DFT-r2SCAN gives CdTe(001) covered by TiAl₂ an interface energy of 0.88 J/m².
r2SCAN+rVV10 predicts that orthorhombic Sr₃Sb₂O (space group Cmcm, No. 63) has an elastic constant (C44) of 23.2 GPa, an elastic constant (C55) of 17.1 GPa and an elastic constant (C66) of 31.1 GPa.
HSEsol gives cubic Ca₃SiO (space group Pm-3m, No. 221) a computed smallest direct gap of 0.426 eV. In experiments on Ca3SiO (Pnma), the band gap is 0.87 eV (powder, diffuse reflectance).
DFT-r2SCAN gives Cs2MgH4 (space group I4/mmm) (-1.2% biaxial strain in the (100) plane) a lowest optical phonon at the zone centre (negative if imaginary) of 62.33 cm⁻¹, a mean electronic relative permittivity of 3.412 and a long-wavelength refractive index (mean over directions) of 1.847.
DFT-HSE06 gives Pd4Cu3Sn2 (space group C2/m) (+2% biaxial strain in the (100) plane, other dimensions held) a computed band gap of 0.00 eV.
DFT-r2SCAN predicts that monoclinic RhBi₂ (space group P2₁/c, No. 14) has an energy of formation of -0.22 eV per atom.
DFT-PBEsol predicts that rhombohedral Y₂Pt₃Si (space group R-3m, No. 166) has an energy of formation of -1.16 eV per atom.
DFT-r2SCAN gives rhombohedral Y₃Ni₈Zn (space group R3m, No. 160) a reflectance (450 nm) of 50 %, a reflectance (550 nm) of 57 %, a reflectance (633 nm) of 60 % and a reflectance (650 nm) of 60 %.
r2SCAN+U predicts that CrTa2O5N (space group Cm) has an energy above hull of 50 meV/atom, a density of 8.34 g/cm³ and a formation energy with spin-orbit coupling of -2.606 eV/atom.
DFT-r2SCAN gives YTa2Pd9 (space group P4/mmm) an energy of formation of -0.55 eV per atom.
DFT-HSE06 gives the Be_{Si}-Mg_{Si} complex in 4H-SiC (remark: Be_Si–Mg_Si(-4) may not be converged) a binding energy (positive if they attract) (Be_Si(-2) + Mg_Si(-2) → Be_Si–Mg_Si(-4)) of -1.85 eV.
DFT-r2SCAN predicts that tetragonal KSnO₃ (space group P4mm, No. 99) has a lattice constant a of 3.773 Å, a lattice constant c of 5.791 Å, a density of 4.147 g/cm³ and a mean distance to the nearest neighbour of 2.150 Å.
DFT (LDA) gives the (100) surface of AgIn5Sb (space group I4mm) (6.6 Å film) (remark: doubtful: the cells may differ in a second way, such as a distortion that only some of them made, so their differences needn't come from the stated change) a density of states within about 0.2 eV of the Fermi level of 0.332 states/eV per atom.
DFT-r2SCAN gives alpha-Pt₂Si a spin polarisation of the current, negative for the minority spin of 0.00 %, a lowest plasma frequency of any direction of 6.21 eV, a highest plasma frequency of any direction of 9.22 eV, a resistivity times mean free path of 10.9 10⁻¹⁶ Ω m², a resistivity times mean free path, along the best axis of 6.4 10⁻¹⁶ Ω m² and a resistivity times mean free path, along the worst axis of 16.9 10⁻¹⁶ Ω m².
r2SCAN with HSE06 band edges predicts that Mg on Cu's site in CuIn2PS2 (space group I-4m2) (in the growth that favours it most) has a formation energy with Fermi level in mid gap of -0.12 eV.
r2SCAN+U predicts that orthorhombic Bi₂MoSbO₈ (space group Cmmm, No. 65) has an electrons per atom (filled shells, Bi 6s) of 1.8, a band centre from the valence band top (filled shells, Bi 6s) of -8.48 eV, an electrons per atom (filled shells, Bi 6p) of 1.2, a band centre from the valence band top (filled shells, Bi 6p) of -4.81 eV, an electrons per atom (filled shells, Mo 4d) of 3.5 and a band centre from the valence band top (filled shells, Mo 4d) of -4.41 eV.
DFT-r2SCAN gives rhombohedral K₂Sr(SO₄)₂ (space group R-3m, No. 166) a mean Bader basin volume (K) of 17.5 Å³, a mean Bader basin volume (Sr) of 16.9 Å³, a mean Bader basin volume (S) of 3.4 Å³ and a mean Bader basin volume (O) of 15.0 Å³.
HSEsol predicts that spinel Y₂MgS₄ has a net moment of 0.00 μB per atom.
DFT-r2SCAN gives YPt2Zn9 (space group I41/amd) a states at Fermi level with spin-orbit coupling of 0.42 per eV per atom and a cohesive energy with spin-orbit coupling of 2.74 eV/atom.
r2SCAN+rVV10 predicts that Te₇₁As₁₃Ge₁₁Sb₅ glass (remark: a learned potential made the glass) has a density of 5.525 g/cm³, a Young's modulus of 18.798 GPa, a mean coordination of 2.512, a mean bond length of 2.719 Å and a formation energy of 0.080 eV/atom.
DFT-HSE06 gives BaPdAsO6 (space group P312) (remark: without LO-TO splitting) a top optical phonon of 705 cm⁻¹.
DFT-r2SCAN gives cubic Ca₆In₂O(110) surface (space group Fm-3m, No. 225) (outermost layer 2 Ca, subsurface 2 Ca) a work function of 2.80 eV.
DFT-r2SCAN gives orthorhombic PdAu₅Zn₆ (space group Cmmm, No. 65) a plasma frequency of 8.49 eV, a rms Fermi velocity of 12.9 ×10⁵ m/s, a resistivity times mean free path of 9.10 ×10⁻¹⁶ Ω m², a lowest plasma frequency of 8.23 eV, a highest plasma frequency of 8.69 eV and a resistivity times mean free path along best axis of 8.68 ×10⁻¹⁶ Ω m².
DFT-r2SCAN gives rhombohedral CaIn₂TiO₆ (space group R3, No. 146) (at 9 GPa) a lowest optical phonon at the zone centre (negative if imaginary) of 137.7 cm⁻¹, a mean electronic relative permittivity of 4.498, a long-wavelength refractive index (mean over directions) of 2.121 and a birefringence (extraordinary less ordinary index) of -0.087.
DFT-r2SCAN gives orthorhombic ZrMnP (space group Pnma, No. 62) a quadrupole coupling size (Mn) of 10.2 MHz, a highest NQR line (Mn) of 2.70 MHz, a field gradient Vzz (P) of 2.14 ×10²¹ V/m² and a field gradient's asymmetry (P) of 0.46.
DFT-r2SCAN gives monoclinic K(H₃PO₄)(H₂PO₄) (space group P2₁/c, No. 14) an energy of formation of -1.79 eV per atom.
DFT-r2SCAN gives cubic OsPdBi (space group F-43m, No. 216) a lowest optical phonon at the zone centre (negative if imaginary) of 143.4 cm⁻¹.
LAK gives Mn2CoSn (space group F-43m) (at 20 GPa) a net moment of 2.19 μB per atom. Experiment gives Mn2CoSn (F-43m) at ambient pressure a saturation moment per atom of 0.745 μB (polycrystal, 5 K, SQUID).
r2SCAN+U, scaled to measurement gives Mg3ZnO4 (space group Pm-3m) (ion: Mn2+, site: Zn) an energy of Mn²⁺'s emission from r2SCAN+U of 1.659 eV.
r2SCAN+U+rVV10 gives PbMnVCl6 (space group P-31c) an energy above hull of 26 meV/atom, a density of 3.88 g/cm³ and a formation energy with spin-orbit coupling of -1.488 eV/atom.
DFT-r2SCAN gives trigonal CaLa₂Ga₄As₄O₂ (space group P-3m1, No. 164) (temperature: 300) a lattice thermal conductivity along c at 300 K by the Boltzmann equation in r2SCAN of 4.60 W/(m K).
r2SCAN and r2SCAN+rVV10 gives hexagonal Ba₃Sb₂P (space group P-62m, No. 189) (remark: signs depend on the cell's orientation) an ions' part of the Pockels coefficient (r11) of 0.18 pm/V.